Calculated properties

Calculations on a N self-interstitial neighboring Y at the Al position in wurtzite aluminum nitride with DFT-r2SCAN yield a pairing energy (Y_Al⁺ + N_i²⁺ → (Y_Al-N_i)³⁺, energy cost of separating the pair) of 0.22 eV, a pairing energy (Y_Al⁰ + N_i²⁺ → (Y_Al-N_i)²⁺, energy cost of separating the pair) of 0.30 eV, a pairing energy (Y_Al⁰ + N_i⁺ → (Y_Al-N_i)⁺, energy cost of separating the pair) of 0.06 eV, a pairing energy (Y_Al⁰ + N_i⁰ → (Y_Al-N_i)⁰, energy cost of separating the pair) of 0.48 eV, a pairing energy (Y_Al⁰ + N_i⁻ → (Y_Al-N_i)⁻, energy cost of separating the pair) of 0.54 eV and a pairing energy (Y_Al⁰ + N_i³⁻ → (Y_Al-N_i)³⁻, energy cost of separating the pair) of 0.93 eV.

With DFT-r2SCAN, we obtain for Co5Ga2As in Pbam a magnetic moment of 0.00 μB per atom.

Calculations on TiCoBi in F-43m with DFT-r2SCAN yield a highest linear electro-optical (Pockels) coefficient of 1.22 pm/V, a maximum electro-optic figure of merit n³r of 112 pm/V, a maximum electro-optic figure of merit n³r/ε (ε along the field) of 3.50 pm/V and a refractive index n of 4.517.

With DFT-r2SCAN, we obtain for CaCoGa2 in Cmcm a n(Co 3d) per atom summed over filled states of 8.0, a centre of gravity of the occupied Co 3d states with respect to the Fermi energy of -1.48 eV, a n(Ga 4s) per atom summed over filled states of 1.2, a centre of gravity of the occupied Ga 4s states with respect to the Fermi energy of -6.46 eV, a n(Ga 4p) per atom summed over filled states of 2.5 and a centre of gravity of the occupied Ga 4p states with respect to the Fermi energy of -2.89 eV.

Calculations on P on S's site next to a vacancy of Mo in 2H-MoS2 in P63/mmc with DFT-HSE06 (remark: P_S–v_Mo(0) can rearrange into a lower defect; P_S–v_Mo can rearrange into a lower defect) yield a pairing energy (P_S⁻ + V_Mo⁰ + h⁺ → (P_S-V_Mo)⁰, energy cost of separating the pair) of 1.73 eV.

With r²SCAN+U, we obtain for Zn4CoO5(10-10) surface in P3m1 (terminated by Zn3Co2O5 over Zn5O5, from the bulk band edges) a valence band maximum below the vacuum level of 5.69 eV.

With DFT-r2SCAN, we obtain for Ca2Lu3N4 in P-3m1 a ΔHf of -1.64 eV/atom.

With DFT-HSE06, we obtain for IrGe in P2_13 a bulk modulus B0 of 239 GPa.

With PET-MAD-S 1.6 (machine-learned potential), we obtain for RhAg3Zn4 in P4/mmm a V/N of 15.0 Å^3/atom.

With r²SCAN+SOC, we obtain for the (100) surface of La2PtGa in P21/m (5.7 Å film) an electronic DOS in a window of about ±0.2 eV centered on the Fermi energy of 0.943 states/eV per atom.

With r²SCAN+rVV10 shifted to the HSE06 gap, we obtain for Ga2SbS4 in I4/m a refractive index perpendicular to the c axis at 589 nm of 2.70 and a refractive index n in the crystallographic c direction at λ = 589 nm of 2.17.

With DFT-r2SCAN, we obtain for Ca2Y2Zn3 in R-3m an Y–Zn nearest-neighbor distance of 3.00 angstrom and a Ca–Zn nearest-neighbor distance of 3.16 angstrom.

Calculations on MgPd3B in P4/mbm with DFT-r2SCAN yield a L* of 80, a CIE a* of 1, a colour coordinate b* of 5 and a CIELAB chroma of 5.

With PET-OMat-S (machine-learned potential), we obtain for Pd4Zn3Al in I4/mmm a V/N of 14.5 Å^3/atom.

Calculations on La2PtCu3Ga4 in P-4m2 with DFT-r2SCAN yield a bulk modulus B0 of 99 GPa.

Calculations on tetragonal lithium indium oxide with r²SCAN's bands fitted to HSE06's (with spin-orbit coupling) yield a HSE06+SOC band gap of the bands used of 3.39 eV.

With DFT-r2SCAN, we obtain for Ag5SeF2 in Cm an absorptive part of the interband relative permittivity at 0.5 eV of 0.00, an absorptive part of the interband relative permittivity at 0.75 eV of 0.00, an absorptive part of the interband relative permittivity at 1 eV of 0.32, an absorptive part of the interband relative permittivity at 1.25 eV of 3.2, an absorptive part of the interband relative permittivity at 1.5 eV of 6.9 and an absorptive part of the interband relative permittivity at 2 eV of 11.

With BEEF-vdW, we obtain for Co5Al in Amm2 (spins ferromagnetic) a calculated VBM–CBM gap of 0.00 eV.

With B1WC, we obtain for ordered In0.5Ga0.5N in P3m1 a calculated VBM–CBM gap of 1.47 eV. When In0.5Ga0.5N (alloy, wurtzite, P63mc) is measured, the band gap is 1.75 eV (film, 295 K, optical absorption).

Calculations on Ba2PtIn3 in Cm with DFT-r2SCAN yield a reflectivity (450 nm) of 45 %, a reflectivity (550 nm) of 49 %, a reflectivity (633 nm) of 52 % and a reflectivity (650 nm) of 52 %.

With DFT-r2SCAN, we obtain for Ba2Pd6SnAs in R-3m a G of 20.9 GPa, an elastic modulus of 58.0 GPa, a transverse contraction ratio of 0.39, a ρ of 7.99 g/cm³, a hydrostatic bulk modulus of 84.7 GPa and a universal anisotropy of 1.4.

With r²SCAN with HSE06 band edges, we obtain for an In antisite on the Cu site in CuInZrSe3 in Cmcm (Δμ at the growth limit of lowest defect ΔHf) (remark: further charges may be stable) an energy of defect formation with the Fermi level at the gap centre of 0.81 eV.

With r²SCAN with HSE06 band edges, we obtain for a Ca vacancy in Ca2Hf7O16 in R-3 an E(2+/+) - E_VBM of 0.56 eV, an E_CBM - E(2+/+) of 5.42 eV, an E(-/2-) - E_VBM of 1.28 eV and an E_CBM - E(-/2-) of 4.70 eV.

Calculations on amorphous Sb30Te38Se32 with r²SCAN with HSE06's shift (remark: a learned potential made the glass) yield a refractive index n at λ = 1550 nm of 4.172.

Calculations on Pd2B (110) (Pnnm) grown on V2O5 (001) (P2_1/m) with r²SCAN+rVV10 yield a minimum distance across the interface d_min of 2.17 angstrom and an interface dipole potential of -2.90 eV.

Calculations on townendite (Na8ZrSi6O18) with r²SCAN+SOC yield a r2SCAN gap with SOC of 5.23 eV.

Calculations on Rb3ThCl7 in Cm with r²SCAN+rVV10 shifted to the HSE06 gap yield a refractive index n (λ → ∞) of 1.62, an ε_inf of 2.63, a n at 589 nm of 1.64, a double refraction at long wavelengths of 0.015, a Δn at 589 nm of 0.017 and a νd of 45.

Calculations on Nb2Fe3Ge in P6_3/mmc with DFT-r2SCAN yield a real relative permittivity (n² − k²) at 633 nm of 3.1 and an ε″(633 nm) of 23.

With DFT-PBEsol, we obtain for KAlSe2 in I4/mcm a bulk modulus B0 of 27 GPa.

Calculations on LaYIn2Se4 in P2/m with r²SCAN+rVV10 yield an Y–Se nearest-neighbor distance of 2.88 angstrom, a La–Se nearest-neighbor distance of 2.99 angstrom and an In–Se nearest-neighbor distance of 3.23 angstrom.

Calculations on Sc6AuGa5 in Cmmm with DFT-r2SCAN yield an absorptive part of the interband relative permittivity at 3 eV of 15 and an absorptive part of the interband relative permittivity at 5 eV of 8.9.

Calculations on largely disordered Y3Ru on amorphous HfO2 with DFT-r2SCAN (remark: a learned potential made the glass) yield an electrode work function (WF) after interface cleavage of 2.976 eV and an unrelaxed work of separation of 3.753 J/m2.